[r²SCAN+rVV10] amorphous 60HfO2·33ZrO2·7SrO (remark: a learned potential made the glass): optical relative permittivity ε_opt = 4.38, static dielectric constant ε0 = 21.6
[r2SCAN meta-GGA] W [Pm-3n]: unscreened Drude plasma energy = 4.43 eV, localized surface plasmon resonance quality factor −ε1/ε2 at 633 nm = 0.10, fraction of incident sunlight absorbed by an opaque specimen = 35 %, visible transmittance T_vis at a film thickness of 10 nm = 14 %, average interband ε₂ between 800 and 2500 nm = 61; vs experimental value: W (Im-3m): plasma energy = 6.2 eV (295 K, Drude fit)
[SevenNet-l3i5 (machine-learned potential)] cubic HfY3O [Pm-3m, No. 221]: mean atomic volume = 22 Å3/atom
[HISS] orthorhombic GeCu2O4 [Fddd, No. 70], +2% biaxial strain in the (110) plane: minimum optical phonon frequency ω_min at the Γ point (imaginary modes negative) = 119.1 1/cm
[r2SCAN meta-GGA] orthorhombic NiScGe [Pnma, No. 62]: plasma frequency along the a axis = 3.2 eV, ωp (E ∥ b) = 4.5 eV, c-axis plasma frequency = 2.8 eV
[r²SCAN+rVV10] monoclinic InTeBr [P2_1/c, No. 14]: in-plane electron mass = 0.65 m_e, density-of-states mass of conduction electrons = 1.3 m_e, effective density of states in the conduction band at 300 K = 3.9e+19 per cm³, energy distance from the lowest conduction band to the next = 0.00 eV, hole effective mass = 0.79 m_e, in-plane hole mass = 1.0 m_e
[GGA-PBEsol] tetragonal GaCoFe [I4mm, No. 107]: lattice constant a = 2.840 Å, lattice parameter c = 8.582 Å, crystal density = 8.853 g/cc, average distance from each atom to its closest neighbor = 2.432 Å
[r²SCAN, at 300 K with vibrations] rutile germania: phonon-corrected volume V at 300 K from the r2SCAN meta-GGA = 9.40 Å3/atom; vs experimental value: volume = 9.26 Å³/atom (diffraction)
[r2SCAN meta-GGA] monoclinic Zn2Au6Pd [C2/m, No. 12]: color coordinate L* = 86, colour parameter a* = 2, CIE b* = 16, colour coordinate C* (CIELAB) = 16
[HSE06 hybrid DFT] C12H17ClN4O [P-1]: calculated lowest direct bandgap = 4.06 eV, calculated SOC-corrected band gap = 4.03 eV
[r²SCAN+rVV10] P63/mmc BN(0001) on P3121 B2O3(01-11): ideal work of separation (W_sep) = 0.282 J m⁻², shortest interatomic distance across the interface = 2.82 Å, dipole-induced potential shift at the interface = -0.103 eV
[HSE06 hybrid DFT] orthorhombic GaFe3N [Cmcm, No. 63], +0.5% biaxial strain in the (001) plane (remark: doubtful): mean atomic volume = 12 Å3/atom
[r²SCAN+rVV10] tetragonal NbBa4As4 [P4_2/nmc, No. 137]: ωp = 0.94 eV, root-mean-square Fermi velocity = 1.78 ×10⁵ m/s, resistivity–mean free path product (ρλ) = 109 ×10⁻¹⁶ Ω m², plasma frequency along the direction where it is lowest = 0.93 eV, maximum Drude plasma frequency = 0.94 eV, ρ × λ (best axis) = 108 ×10⁻¹⁶ Ω m²
[r²SCAN+rVV10] hexagonal tribromoborane (BBr3) [P6_3/m, No. 176]: hull distance = 0.0 meV atom⁻¹, E_coh = 3.24 eV atom⁻¹, crystal density = 3.50 g/cc; vs experimental value: density = 3.41 g/cm³ (hexagonal, calculated from unit cell)
[TM] monoclinic RuZr4Si4 [C2/m, No. 12], +2.4% shear strain between [010] and [001]: DOS within ~0.2 eV of EF = 0.469 states/eV per atom
[r2SCAN meta-GGA] orthorhombic NiCr2B2 [Immm, No. 71], at 600 K: cubic-to-harmonic force ratio in percent at classical thermal displacements = 19, percentage of the inverse lifetime of heat-carrying phonons due to four-phonon collisions = 6, percentage contribution of tunneling to thermal conductivity = 1
[MACE-MPA-0 (machine-learned potential)] tantalum(IV) sulfide (TaS2), 2D slab, +1.2% uniaxial strain in its plane, at right angles to a shortest lattice vector: elastic strain energy = 1.118 meV atom⁻¹, in-plane uniaxial stress (+ tensile, − compressive) = 0.932 N/m
[r²SCAN+rVV10] rhombohedral AlGaTe2 [R3m, No. 160], temperature: 300: LTC in the direction of easiest heat flow at 300 K from the phonon Boltzmann equation at the r2SCAN level = 18.87 W/m·K, directionally averaged lattice thermal conductivity κl at 300 K for a monoisotopic composition (Peierls–Boltzmann equation, r2SCAN) = 13.87 W/m·K, four-phonon contribution to the total scattering rate of heat-carrying phonons at 300 K (BTE, r2SCAN) = 10.9 %, MFP below which phonons contribute 50% of κ_lat at 300 K (r²SCAN, BTE) = 103.9 nm, r2SCAN-BTE κl ∥ a at 300 K = 18.87 W/m·K, κL along b at 300 K (r2SCAN, phonon BTE) = 18.87 W/m·K
[r2SCAN meta-GGA] tetragonal SnScSr [P4/nmm, No. 129]: σ_abs/V for a small spherical nanoparticle in water at λ = 400–700 nm = 16 μm²/μm³, σ_abs/V for a small spherical nanoparticle in water at λ = 700–1350 nm = 3.6 μm²/μm³
[strained cells' stresses (r²SCAN)] rhombohedral InNaS2 [R-3m, No. 166]: P-wave modulus (AMSET input) = 97 GPa
[GGA-PBEsol] trigonal MgCd3SSe3 [P3m1, No. 156] (remark: without LO-TO splitting): highest phonon wavenumber at q = 0 (without LO–TO splitting) = 294 1/cm
[r2SCAN meta-GGA] monoclinic Sc4AsPTe2 [P2/m, No. 10]: imaginary part of the interband dielectric function at 0.5 eV = 6.0, imaginary part of the interband dielectric function at 0.75 eV = 3.3, imaginary part of the interband dielectric function at 1 eV = 2.2, imaginary part of the interband dielectric function at 1.25 eV = 4.2, imaginary part of the interband dielectric function at 1.5 eV = 9.4, imaginary part of the interband dielectric function at 2 eV = 8.7
[r2SCAN meta-GGA] orthorhombic RuNb2B2 [Immm, No. 71]: avg. Bader vol. (Nb) = 12.7 Å3, avg. Bader vol. (Ru) = 15.7 Å3, avg. Bader vol. (B) = 9.3 Å3
[r2SCAN meta-GGA] tetragonal PdCoNb2 [P4/mmm, No. 123]: density of electronic states at εF = 0.67 per eV per atom